First-principles data

DFT-PBEsol run on NaPd3H in Pm-3m, compare: mixture finished: V_0 (PBEsol) = 12.82 Å³/atom, energy of formation ΔE_f (GGA-PBEsol) = -0.107 eV/atom
DFT-PBEsol run on BaAl2Si2 in I4/mmm, compare: structure finished: V_0 (PBEsol) = 21.30 Å³/atom, energy of formation ΔE_f (GGA-PBEsol) = -0.337 eV/atom [measured: BaAl2Si2 (Pnma): volume 23.17 Å³/atom (90 K, diffraction)]